Values from experiment

compound	volume of the unit cell (measured) [Å³]
NiSe (R3m, hexagonal axes, 18 atoms per cell, X-ray diffraction)	285
Ca2MgSi2O7 (åkermanite, P-421m, Z = 2, powder X-ray diffraction)	307